Calculations on GaAlSb2 (space group P-4m2, no. 115) with PET-OMat-S (machine-learned potential) yield a lowest ω_opt(Γ) (< 0 if imaginary) of 61.61 cm⁻¹, an average κL at 300 K of 30.65 W/m-K, an in-plane (⊥ c) lattice thermal conductivity at 300 K of 31.46 W/m-K, a c-axis phonon thermal conductivity κph at T = 300 K of 29.03 W/m-K and a Tr(κL)/3 at 300 K with zero isotopic mass variance of 31.17 W/m-K.
With PBEsol, quasi-harmonic to first order, we obtain for half-Heusler ZrRhBi an αL (directional mean, 300 K, PBEsol) of 7.8 ppm/°C, a PBEsol mean coefficient of linear thermal expansion (CLTE) between 300 and 1000 K of 8.1 ppm/°C and a thermodynamic Gruneisen parameter γth from PBEsol at T = 300 K of 1.72.
Calculations on GeSi7 (space group Pm) (+1.2% uniaxial strain along [001]) with Tersoff (force field) yield a volume of 20.5 A^3/atom.
Calculations on CsFeRuAs2 (space group P4/nmm) with DFT (PBE) yield a ρ of 6.01 g/cm^3, an E_hull (compound itself excluded from the hull) of 4 meV per atom, a cohesive energy of the solid of 4.00 eV per atom and a DOS at the Fermi level of 0.72 per eV per atom.
Calculations on alpha′-Ca(BH4)2 (space group I-42d) with HSE06 hybrid DFT yield a calculated bandgap energy of 6.62 eV.
Calculations on InAl2P2As (space group I-4m2, no. 119) with DFT (PBEsol) yield a lowest ω_opt(Γ) (< 0 if imaginary) of 77.36 cm⁻¹, an average κL at 300 K of 25.63 W/m-K, an in-plane (⊥ c) lattice thermal conductivity at 300 K of 30.06 W/m-K, a Tr(κL)/3 at 300 K with zero isotopic mass variance of 25.69 W/m-K, a relative permittivity εr (electronic contribution, averaged over directions) of 9.574 and a n∞ (orientational average) of 3.094.
Calculations on CdGa2S4 (space group P-3m1, no. 164) with r²SCAN+rVV10 yield a volume of 21.6 A^3/atom. Experiment gives CdGa2S4 (I-4) a volume of 22.37 Å³/atom (diffraction).
With PBE+D3(BJ), we obtain for 1T-SnS2 (under 3 GPa pressure) a lowest ω_opt(Γ) (< 0 if imaginary) of 211.7 cm⁻¹.
Calculations on chalcopyrite CuGaSe2 with HSE06 hybrid DFT yield a total magnetic moment per atom of 0.00 μB/atom.
With RPBE, we obtain for a sheet of BiSbS3 (remark: without LO-TO splitting) an ω_max(Γ) of 263 cm⁻¹.
Calculations on ScAu4 (space group I4/m) with DFT (PBE) yield a ρ of 15.26 g/cm^3, an E_hull (compound itself excluded from the hull) of -36 meV per atom, a cohesive energy of the solid of 3.82 eV per atom and a DOS at the Fermi level of 0.31 per eV per atom.
With r2SCAN meta-GGA, we obtain for Ca2PtCd (space group Fm-3m) a volume of 23.5 A^3/atom.
Calculations on defect chalcopyrite CdGa2Te4 (space group I-4) with DFT (PBE) (remark: doubtful) yield an εs of 13.2.
With r2SCAN meta-GGA, we obtain for LiBaP7 (space group Ama2) a total magnetic moment per atom of 0.00 μB/atom.
Calculations on Ag2PtBr6 (space group R-3, no. 148) with r²SCAN+rVV10 yield an electron effective mass m* of 1.64 mₑ.
With DFT-LDA, we obtain for an ultrathin sheet of TlGaSSe (remark: doubtful) an ionisation energy of 5.38 eV.
With DFT (PBE), we obtain for Hf2Ir2Sn (space group P-3m1) a volume of 20.3 A^3/atom.
With r2SCAN meta-GGA, we obtain for TlGaBr2F2 (space group P4/mmm, no. 123) (temperature: 300) a r2SCAN BTE 4ph share of heat-carrying phonon scattering at T = 300 K of 22 % and a phonon MFP at 50% of cumulative κL at 300 K from the Boltzmann transport equation with r2SCAN of 3.0 nm.
With r²SCAN+rVV10, we obtain for Pb3C12ClF5 (space group P1, no. 1) a G of 50 GPa and a Young's modulus of 125 GPa.
Calculations on BiCd4O(BO3)3 (space group Cm, no. 8) with r²SCAN with spin-orbit coupling yield a r²SCAN spin-splitting energy ΔE at the VBM of 6 meV, a conduction-band-edge spin splitting calculated with r²SCAN of 51 meV, a r2SCAN Rashba coefficient αR at the CBM of 0.61 eV Å, a proportion of conduction band edge spin polarization along one axis, r2SCAN meta-GGA of 97 % and a r2SCAN overall share of conduction-band-edge spins along a single axis of 82 %.
Calculations on PdGaAl (space group Pnma) (wavelength: 633, thickness: 10) with PBEsol, from the optical spectrum yield an ωp,intra of 8.05 eV.
Calculations on YbIrAs (space group P-62m, no. 189) with r2SCAN meta-GGA yield a ρ of 13.59 g/cm^3, an E_hull (compound itself excluded from the hull) of -8 meV per atom, a cohesive energy of the solid of 5.01 eV per atom and a DOS at the Fermi level of 1.19 per eV per atom.
Calculations on BaAg2Se2 (space group I4/mmm, no. 139) with DFT (PBE) (remark: without LO-TO splitting) yield an ω_max(Γ) of 154 cm⁻¹.
Calculations on Ca2BN2 (space group I4/mmm) with r2SCAN meta-GGA yield a ρ of 2.87 g/cm^3, an E_hull (compound itself excluded from the hull) of 97 meV per atom, a cohesive energy of the solid of 5.12 eV per atom and a DOS at the Fermi level of 0.21 per eV per atom.
Calculations on LaAg3(PO4)3 (space group Fm-3c, no. 226) with r2SCAN meta-GGA yield a ρ of 4.59 g/cm^3, an E_hull (compound itself excluded from the hull) of 56 meV per atom and a cohesive energy of the solid of 4.93 eV per atom.
Calculations on SrFeO4 (space group I4_1/a, no. 88) with r²SCAN+U yield a volume of 13.8 A^3/atom.
Calculations on LiCrTiO4 (space group P4_122, no. 91) with r²SCAN+U yield a maximum local magnetic moment of 2.40 μ_B, a spontaneous magnetization of 0.00 T and a magnetic energy difference ΔE = E_other − EFM (lowest-energy other order) of -22 meV per magnetic atom.
With r²SCAN+U, we obtain for CsFeGeO4 (space group Cc, no. 9) a volume of 18.3 A^3/atom.
With DFT (PBEsol), we obtain for L10 PtCd an incompressibility of 170 GPa.
With DFT (PBE), we obtain for BaCu2As2 (space group I4/mmm, no. 139) a near-Fermi-level density of states (DOS, window half-width ≈ 0.2 eV) of 0.463 states/eV per atom.
Calculations on HgZn2F6 (space group C2/m, no. 12) with HSE06 hybrid DFT yield a calculated smallest direct gap of 4.22 eV, a ρ of 5.86 g/cm^3 and an E_hull (compound itself excluded from the hull) of 14 meV per atom.
With rev-vdW-DF2, we obtain for ThI3F (space group C2/m) a ΔEf of -1.96 eV per atom.